Computed values

Q: What does PBE give for Cs2BeF4 in F-43m?
A: The density is 4.07 g/cm³, the energy above competing phases is 202 meV/atom and the cohesive energy is 4.26 eV/atom.

Q: What does r²SCAN give for a (001) film of Ti3O5 (about 10 Å thick, with Hf for the outermost Ti)?
A: The theoretical band gap is 0.0 eV.

Q: What does HSE06@PBE give for GaAl$_{2}$As$_{3}$ in I$\bar{4}$m2?
A: The theoretical smallest direct gap is 2.016 eV.

Task: estimate the PBEsol result for Ir$_{3}$Ag in P4/mmm.
Answer: elastic Debye temperature 361.4 K

Q: What does r2SCAN+rVV10 give for CuZnPS4 in I-4?
A: The magnetic moment is 0.0 μB per atom.

Task: estimate the r²SCAN result for Ni$_{5}$O$_{2}$(OH)$_{6}$ in Im$\bar{3}$m.
Answer: volume 7 Å³ per atom

Q: What does PBE give for RbP3C5 in Amm2 (on the lattice of RbB3C5)?
A: The density of states within about 0.2 eV of the Fermi level is 0.273 states/eV per atom.

Q: What does r²SCAN give for AlWSbO6 in P3?
A: The density is 5.99 g/cm³, the energy above competing phases is 61 meV/atom and the cohesive energy is 5.75 eV/atom.

Q: What does r²SCAN give for kolbeckite (ScPO$_{4}$·2H$_{2}$O)?
A: The theoretical band gap is 5.6 eV.

Q: What does r²SCAN give for TaNbB$_{2}$ in P$\bar{6}$m2 (on the lattice of TaNbC2)?
A: The density of states within about 0.2 eV of the Fermi level is 0.134 states/eV per atom, the Drude plasma energy (mean over directions) is 2.868 eV, the Drude plasma energy (in the basal plane) is 2.332 eV, the Drude plasma energy (along c) is 3.714 eV, the resistivity times mean free path, ρλ (mean over directions) is 37.73 10⁻¹⁶ Ω m² and the resistivity times mean free path, ρλ (in the basal plane) is 53.02 10⁻¹⁶ Ω m².

Task: estimate the PBEsol result for Ti$_{2}$AlC MAX phase.
Answer: resistivity from phonons at 300 K (in the basal plane) 8.429 μΩ cm, resistivity from phonons at 300 K (along c) 33.55 μΩ cm, electron-phonon coupling constant λ 0.153 and electrons' mean free path at 300 K 15.84 nm
Experimentally, it has a resistivity of 36 μΩ cm (211 MAX phase, 300 K) and a resistivity of 23 μΩ cm (300 K).

Q: What does mBJ give for Ge$_{2}$ZrTiO$_{6}$ in P4mm?
A: The hole mass (harmonic mean over directions) is 0.794 m_e.

Q: What does PBE give for MnFe$_{2}$Co in F$\bar{4}$3m?
A: The formation energy is 0.0 eV per atom.

Task: estimate the SevenNet-0 (machine-learned potential) result for KPtIn in F$\bar{4}$3m.
Answer: lowest optical phonon at the zone centre (negative if imaginary) 78.84 cm⁻¹

Q: What does r²SCAN give for dicesium oxide in Fm$\bar{3}$m?
A: The density is 5.04 g/cm³, the energy above competing phases is 76 meV/atom and the cohesive energy is 2.44 eV/atom.
Measurements on Cs2O (R-3m) find a density of 4.68 g/cm³ and a cohesive energy of 173 kcal/mol, or 2.501 eV per atom.

Q: What does SCAN give for ZrSiC$_{2}$ in P3m1 (remark: doubtful)?
A: The electron effective mass is 0.26 electron masses.

Task: estimate the r2SCAN+U result for LiNiRuO$_{4}$ in C2.
Answer: volume 10 Å³ per atom

Task: estimate the PBEsol+D3(BJ) result for GaBPSb in P3m1 (+2% biaxial strain in the (0001) plane).
Answer: hole mass (harmonic mean over directions) 0.226 m_e

Task: estimate the PBE+D3(BJ) result for MgTe in F-43m.
Answer: theoretical smallest direct gap 2.523 eV
When MgTe (F-43m) is measured, the band gap is 3.6 eV.

Task: estimate the PBEsol result for Li$_{3}$Cu in Pm$\bar{3}$m.
Answer: density of states within about 0.4 eV of the Fermi level 0.376 states/eV per atom, shear modulus (Hill average) 12.36 GPa, Young's modulus (Hill average) 32.33 GPa, highest zone-centre vibration of the computed cell 429.1 cm⁻¹, energy of mixing from Li and Cu in the Fm-3m structure 66.96 meV/atom and Poisson's ratio (Hill average) 0.308

Task: estimate the PBEsol result for hexagonal hafnium diboride (at 5 GPa).
Answer: change in volume -1.832 %

Task: estimate the PBE result for lanthanum orthoniobate in I4$_{1}$/a.
Answer: lattice constant a 5.435 Å, lattice constant c 11.74 Å, density 5.664 g/cm³, mean distance to the nearest neighbour 1.984 Å and shortest distance between two atoms 1.876 Å
As measured, LaNbO4 (monoclinic, C2/c) has a density of 5.906 g/cm³ (powder, X-ray density, XRD unit cell).

Task: estimate the r²SCAN result for Li2Ir in P6/mmm.
Answer: resistivity at 300 K of a square wire 8 nm wide in r2SCAN 2.1 μΩ cm

Task: estimate the HSE06 result for Sr4As2O in I4/mmm.
Answer: magnetic moment 0.0 μB per atom

Q: What does r2SCAN+rVV10 with independent particles and HSE06's gap, at long wavelengths give for rubidium trichlorostannate in Cmcm?
A: The long-wave birefringence by independent particles is 0.127 and the long-wave refractive index by independent particles is 1.98.

Task: estimate the r²SCAN result for ZrFeAl5 in P4/mmm.
Answer: volume 16 Å³ per atom

Q: What does r²SCAN give for Ti5VCo2 in P4/mmm?
A: The density is 5.78 g/cm³, the energy above competing phases is 94 meV/atom, the cohesive energy is 4.80 eV/atom and the states at Fermi level is 0.70 per eV per atom.

Q: What does PBEsol give for MoZn$_{9}$ in R$\bar{3}$m?
A: The volume is 14 Å³ per atom.

Q: What does HSE03 give for ScInAlN$_{3}$ in P3m1 (+2% uniaxial strain along [0001])?
A: The theoretical smallest direct gap is 3.157 eV.

Q: What does HSE06 with spin-orbit coupling give for PtGeS in Pca2$_{1}$?
A: The excess of the least direct gap over the band gap by HSE06 with spin-orbit coupling is 0.54 eV and the narrowing of HSE06's band gap by spin-orbit coupling is -0.01 eV.

Task: estimate the PBEsol result for lithium metaphosphate in R$\bar{3}$c.
Answer: lowest optical phonon at the zone centre (negative if imaginary) 128.1 cm⁻¹

Q: What does PBE give for CrRh in P4/mmm?
A: The magnetic moment is 0.0 μB per atom.